crystal; space group; system; experiment; functional; remark; calculated band gap [eV]
ZnRuSbO₆; P4₂nm, #102; -; -; HSE06 hybrid DFT; -; 1.85
Ba₂HgB₂S₆; C2/m, #12; -; -; HSE06 hybrid DFT; -; 1.18
MgBe₇S₅Se₃; P3m1, #156; -; -; r2SCAN meta-GGA; -; 2.94
intermetallic PtCuZn₄; C2/m, #12; -; -; rev-vdW-DF2; -; 0.00
Ra2OAtF; C2/m; -; -; HSE06 hybrid DFT; -; 3.46
actinium cadmium manganese oxide Ac₂CdMnO₆; C2/m, #12; -; -; HSE06 hybrid DFT; -; 3.28
scandium niobium oxide ScNbO₄; C2/c, #15; (010)-oriented surface, 10.5 Å film; bulk ScNbO4 (monoclinic wolframite-type, P2/c): band gap 4.8 eV (powder, UV-vis diffuse reflectance); HISS; doubtful: the cells may differ in a second way, such as a distortion that only some of them made, so their differences needn't come from the stated change; 5.81
intermetallic BaPb; P-1, #2; -; -; HISS; -; 0.00